Computed values

When Hf4Co7Ge6 (space group Im-3m) is calculated with r2SCAN, the nearest neighbours (Co–Ge) is 2.42 Å and the nearest neighbours (Hf–Co) is 2.76 Å.

When LaRuNAs (space group P4/nmm) is calculated with PET-OMat-S (machine-learned potential), the lowest optical phonon at the zone centre (negative if imaginary) is 71.39 cm⁻¹.

We ran HSE12 on ScNiZnAl (space group F-43m) and found that its calculated band gap is 0.0 eV.

We ran r2SCAN on Mo6B2Ge (space group P312) and found that its density of states within about 0.4 eV of the Fermi level is 0.497 states/eV per atom, its highest zone-centre vibration of the computed cell is 632.8 cm⁻¹ and its energy of mixing from Mo2Ge and Mo2B in the P-31m structure is 166.2 meV/atom.

We ran r2SCAN on Heusler ScPd2In and found that its volume is 17 Å³/atom.

When La3BiS6 (space group R-3) is calculated with r2SCAN shifted to the HSE06 gap + SOC, the refractive index at 589 nm (across c) is 2.83 and the refractive index at 589 nm (along c) is 2.74.

When AgCu2NbSe4 (space group P-42m) is calculated with r2SCAN+rVV10, the electrons per atom (filled shells, Se 4p) is 4.6 and the band centre from the valence band top (filled shells, Se 4p) is -3.18 eV.

When ordered AuIn1.5Al0.5 (space group P-4m2) is calculated with r2SCAN, the elastic constant (C11) is 118 GPa, the elastic constant (C12) is 54.8 GPa, the elastic constant (C13) is 67.5 GPa, the elastic constant (C33) is 110 GPa, the elastic constant (C44) is 31.6 GPa and the elastic constant (C66) is 21.9 GPa.

We ran r2SCAN on La2CoAu (space group Amm2) and found that its nearest neighbours (La–Co) is 2.26 Å, its nearest neighbours (Co–Au) is 2.99 Å and its nearest neighbours (La–Au) is 3.01 Å.

When the (100) surface of Ag2GeSe2S (space group Cmc21) (ending in Se over Ag) is calculated with r2SCAN+rVV10, the tensile surface stress averaged over directions is 0.4 N/m.

We ran r2SCAN+U on the (1 0 5) surface plane of Ba3Mo2O7 (space group I4/mmm) (O termination above half a plane of O, O and Ba) and found that its surface energy is 1.1 J/m2.

We ran r2SCAN+rVV10 on AgSn2GeTe4 (space group P2/m) and found that its interband ε2 (3 eV) is 20 and its interband ε2 (5 eV) is 3.5.

When Ba3Sc2WO9 (space group P-3m1) is calculated with r2SCAN, the rms displacement along one axis at 0 K (Ba) is 0.036 Å, the rms displacement along one axis at 0 K (Sc) is 0.039 Å, the rms displacement along one axis at 0 K (W) is 0.025 Å and the rms displacement along one axis at 0 K (O) is 0.060 Å.

When LaPdPtIn (space group P-3m1) is calculated with r2SCAN, the electrons per atom (filled shells, Pt 5d) is 9.0, the band centre from the Fermi level (filled shells, Pt 5d) is -3.21 eV, the electrons per atom (filled shells, In 5s) is 1.2, the band centre from the Fermi level (filled shells, In 5s) is -6.06 eV, the electrons per atom (filled shells, In 5p) is 2.0 and the band centre from the Fermi level (filled shells, In 5p) is -2.96 eV.

When Tl4Dy3TmS8 (space group R-3m) is calculated with r2SCAN+rVV10 shifted to the HSE06 gap (remark: 4f levels left out), the calculated onset above band gap is 1.30 eV, the onset of direct absorption at 10 per μm is 3.72 eV, the direct absorption at 589 nm is 0.00 per μm and the efficiency of an ideal solar cell 0.5 μm thick by direct absorption is 1.4 %.

When TiNb2CN2 (space group I4mm) is calculated with PET-OMAD-S (machine-learned potential), the lowest optical phonon at the zone centre (negative if imaginary) is 158.8 cm⁻¹.

We ran HSE06+BSE on CsPbGaCl6 (space group P312) (on the lattice of CsPbInCl6) and found that its binding energy of the lowest direct exciton is 1.491 eV, its energy of the lowest bright exciton is 3.439 eV and its refractive index at 589 nm with excitons is 1.900.

We ran r2SCAN on La3Pd4Sn4 (space group Immm) and found that its electrons per atom (filled shells, Sn 5s) is 1.4, its band centre from the Fermi level (filled shells, Sn 5s) is -7.76 eV, its electrons per atom (filled shells, Sn 5p) is 2.6 and its band centre from the Fermi level (filled shells, Sn 5p) is -3.05 eV.

When RbKHgBr4 (space group P2_1/m) is calculated with r2SCAN+rVV10, the energy above hull is 23 meV/atom, the cohesive energy is 2.57 eV/atom, the density is 4.34 g/cm³ and the formation energy with spin-orbit coupling is -1.368 eV/atom.

When millerite (nickel sulphide) (space group R3m) is calculated with r2SCAN, the bulk modulus is 78 GPa. As measured, NiS (R3m) has a bulk modulus of 111 GPa (single crystal, single-crystal X-ray diffraction to 34.7 GPa).

We ran r2SCAN on Sc4Bi2N (space group I4/mmm) and found that its electrons per atom (filled shells, Sc 3d) is 1.8, its band centre from the Fermi level (filled shells, Sc 3d) is -2.46 eV, its electrons per atom (filled shells, Bi 6s) is 1.7, its band centre from the Fermi level (filled shells, Bi 6s) is -11.90 eV, its electrons per atom (filled shells, Bi 6p) is 4.0 and its band centre from the Fermi level (filled shells, Bi 6p) is -3.44 eV.

We ran r2SCAN on Y3MgIr2PtZn2 (space group Amm2) and found that its interband ε2 (3 eV) is 15 and its interband ε2 (5 eV) is 6.8.

We ran r2SCAN on ordered Mg0.5Zn0.5O (space group Pmc2_1) (temperature: 300) and found that its lattice thermal conductivity in its best direction at 300 K by the Boltzmann equation in r2SCAN is 38.87 W/(m K), its mean lattice thermal conductivity with one isotope of each element at 300 K by the Boltzmann equation in r2SCAN is 35.64 W/(m K), its share of the heat-carrying phonons' scattering that is by four-phonon collisions at 300 K by the Boltzmann equation in r2SCAN is 5.9 %, its free path beyond which half of the heat is carried at 300 K by the Boltzmann equation in r2SCAN is 113.6 nm, its lattice thermal conductivity along a at 300 K by the Boltzmann equation in r2SCAN is 38.87 W/(m K) and its lattice thermal conductivity along b at 300 K by the Boltzmann equation in r2SCAN is 28.21 W/(m K).

We ran r2SCAN on SrGaF5 (space group I4/m) and found that its energy above hull is 25 meV/atom, its cohesive energy is 4.78 eV/atom and its density is 4.41 g/cm³.

We ran r2SCAN+U on jimboite (manganese orthoborate) and found that its thermal pressure at 300 K (a) is 3.8 MPa/K, its thermal pressure at 300 K (b) is 3.7 MPa/K and its thermal pressure at 300 K (c) is 2.8 MPa/K.

When CaAl2SiO6 (space group C2) is calculated with r2SCAN, the mean electron effective mass is 0.46 m_e.

We ran HSE06 on C15H13Cl2N3O5 (space group Cc) and found that its calculated least direct gap is 3.62 eV and its calculated band gap with spin-orbit coupling is 3.62 eV.

When VWCo2Sb2 (space group P-4m2) is calculated with TM, the volume is 16 Å³/atom.

When the XPS O 1s signal of LiNbO3-type zinc metagermanate is calculated with HSE06, the binding energy from the valence band top is 527.19 eV.

We ran r2SCAN+U on Ca2Co3O8 (space group P6_3mc) and found that its net magnetic moment is 0.2 μB/atom.

We ran r2SCAN+rVV10 on Sr2ZnBiP (space group P21/m) (at 300 K) and found that its cubic forces at classical thermal displacements percent of harmonic is 21, its four phonon percent of heat carrying phonons scattering is 10 and its tunnelling percent of conductivity is 4.

When ZnPu2F8 (space group C2/m) is calculated with r2SCAN+U, the mean Bader charge (Zn) is 1.54 e, the mean Bader charge (Pu) is 2.37 e and the mean Bader charge (F) is -0.78 e.